HfGeS$_4$ (I4$_1$/a, No. 88)
functional: SevenNet-l3i5 (machine-learned potential)
remark: without LO-TO splitting
highest Γ-point phonon frequency: 361 cm-1

BaAg$_4$Sb$_2$ (P4$_2$/mnm, No. 136)
functional: PET-OMAD-S (machine-learned potential)
remark: without LO-TO splitting
highest Γ-point phonon frequency: 148 cm-1

Pd3Se4 (Fd-3m)
functional: DFT-HSE06
remark: without LO-TO splitting
highest Γ-point phonon frequency: 249 cm-1

IrAu3 (Pm-3m)
functional: vdW-DF-cx
remark: without LO-TO splitting
highest Γ-point phonon frequency: 182 cm-1

Cd$_3$Be$_4$S$_6$Se (R3m, No. 160)
functional: DFT-PBEsol
remark: without LO-TO splitting
highest Γ-point phonon frequency: 636 cm-1

TaNbVW (F$\bar{4}$3m, No. 216)
functional: MACE-MPA-0 (machine-learned potential)
remark: without LO-TO splitting
highest Γ-point phonon frequency: 214 cm-1

SrAg$_6$F$_8$ (R$\bar{3}$, No. 148)
functional: DFT-r2SCAN
remark: without LO-TO splitting
highest Γ-point phonon frequency: 366 cm-1

PbSi$_4$O$_9$ (P$\bar{6}$c2, No. 188)
functional: SevenNet-l3i5 (machine-learned potential)
remark: without LO-TO splitting
highest Γ-point phonon frequency: 1123 cm-1

Pd$_4$Ag$_5$ (C2/m, No. 12)
functional: PET-MAD-S 1.6 (machine-learned potential)
remark: without LO-TO splitting
highest Γ-point phonon frequency: 183 cm-1

Al4As3Sb (Pmm2), at 4.5 GPa
functional: DFT-PBEsol
remark: without LO-TO splitting
highest Γ-point phonon frequency: 392 cm-1

CsCuS (Cmcm, No. 63), [010] axis strained uniaxially by +2.4%
functional: DFT-PBEsol
remark: without LO-TO splitting
highest Γ-point phonon frequency: 427 cm-1

SrPtCuZn (R3m, No. 160), [1$\bar{1}$00] axis strained uniaxially by +2.4%
functional: DFT-r2SCAN
remark: without LO-TO splitting
highest Γ-point phonon frequency: 223 cm-1

Al$_2$GeS (I$\bar{4}$2d, No. 122)
functional: DFT-r2SCAN
remark: without LO-TO splitting
highest Γ-point phonon frequency: 400 cm-1

orthorhombic perovskite BaTiO$_3$
functional: r2SCANh
remark: without LO-TO splitting
highest Γ-point phonon frequency: 557 cm-1
measured: highest zone-centre phonon 532 cm⁻¹ (Raman scattering)

HfRuRhIn (F$\bar{4}$3m, No. 216)
functional: DFT-PBEsol
remark: without LO-TO splitting
highest Γ-point phonon frequency: 198 cm-1

HgSe (Pnma, No. 62)
functional: r2SCAN+rVV10
remark: without LO-TO splitting
highest Γ-point phonon frequency: 197 cm-1
measured: HgSe (F-43m): highest zone-centre phonon 133 cm⁻¹ (90 K, Raman scattering)

Cs2YScS4 (P-3m1)
functional: SevenNet-l3i5 (machine-learned potential)
remark: without LO-TO splitting
highest Γ-point phonon frequency: 301 cm-1

Zr$_3$Ti$_3$Ge$_2$As (P$\bar{6}$2m, No. 189), +2% biaxial strain in (0001), no Poisson relaxation
functional: DFT-r2SCAN
remark: without LO-TO splitting
highest Γ-point phonon frequency: 294 cm-1

Pb$_4$SiGe$_3$ (Pmm2, No. 25)
functional: SevenNet-l3i5 (machine-learned potential)
remark: doubtful: it relaxed to a cell whose proportions differ from the given one's by over 8%; without LO-TO splitting
highest Γ-point phonon frequency: 357 cm-1

InGa$_2$P$_3$ (I$\bar{4}$m2, No. 119), at 8 gigapascals
functional: DFT-PBEsol
remark: without LO-TO splitting
highest Γ-point phonon frequency: 392 cm-1

CsCaI3 (Cmcm)
functional: DFT-PBEsol
remark: without LO-TO splitting
highest Γ-point phonon frequency: 186 cm-1

Mn$_2$FeNi (Pmm2, No. 25)
functional: DFT-HSE06
remark: without LO-TO splitting
highest Γ-point phonon frequency: 330 cm-1

NbRh$_2$Al$_3$ (P4/mmm, No. 123), +2% biaxial strain parallel to (001)
functional: DFT-r2SCAN
remark: without LO-TO splitting
highest Γ-point phonon frequency: 390 cm-1

rock-salt HfC, +3% biaxial strain parallel to (111)
functional: DFT-r2SCAN
remark: without LO-TO splitting
highest Γ-point phonon frequency: 384 cm-1

CdHgZn2Se4 (P3m1), +2.25% shear strain between [11-20] and [1-100]
functional: DFT-PBEsol
remark: without LO-TO splitting
highest Γ-point phonon frequency: 223 cm-1

Cu$_3$AgCl$_4$ (I$\bar{4}$2m, No. 121), +1.6% biaxial strain in (001), no Poisson relaxation
functional: HSEsol
remark: without LO-TO splitting
highest Γ-point phonon frequency: 231 cm-1

MgAl$_4$O$_7$ (C2/c, No. 15)
functional: DFT-r2SCAN
remark: without LO-TO splitting
highest Γ-point phonon frequency: 924 cm-1

C24H12B2N4S4 (P-1), at 1.5 GPa
functional: HSE06+D3(BJ)
remark: without LO-TO splitting
highest Γ-point phonon frequency: 3255 cm-1

CBrN (I4mm, No. 107)
functional: PET-MAD-S 1.6+D3(BJ) (machine-learned potential)
remark: without LO-TO splitting
highest Γ-point phonon frequency: 2187 cm-1
measured: CBrN (Pmmn): highest zone-centre phonon 2190 cm⁻¹ (polycrystal, 78 K, Raman)

Na$_3$Sr$_3$AsSb$_2$ (P$\bar{6}$2m, No. 189), at 4.5 gigapascals
functional: PET-OMat-S (machine-learned potential)
remark: without LO-TO splitting
highest Γ-point phonon frequency: 228 cm-1

Mg$_2$VO$_3$(PO$_4$) (Cm, No. 8)
functional: DFT-r2SCAN
remark: without LO-TO splitting
highest Γ-point phonon frequency: 1079 cm-1

K2RbH2F (I4/mmm)
functional: PET-MAD-S 1.6 (machine-learned potential)
remark: without LO-TO splitting
highest Γ-point phonon frequency: 760 cm-1